Within r2SCAN, BaNiRhZn in R3m is found to have a theoretical bandgap energy of 0.00 eV. Within r2SCAN, Tb3Au3Sb4 in I-43d is found to have a me* of 0.29 m_0. Al2AsP in P-4m2 (T = 600 K) was studied in r2SCAN, where its frequency ω at which the normalized cumulative κL of 100 nm grains reaches 50% equals 104 cm^-1 and its frequency ω at which the normalized cumulative κL of 100 nm grains reaches 90% equals 194 cm^-1. Within PET-OMat-S+D3(BJ) (machine-learned potential), C18H18Cl2N2O2 in P-1 (under biaxial strain of -2% in the (010) plane) is found to have a cell volume per atom of 9.7 A^3/atom. Experimentally, unstrained C18H18Cl2N2O2 (P-1) has a volume of 10.47 Å³/atom (295 K, diffraction).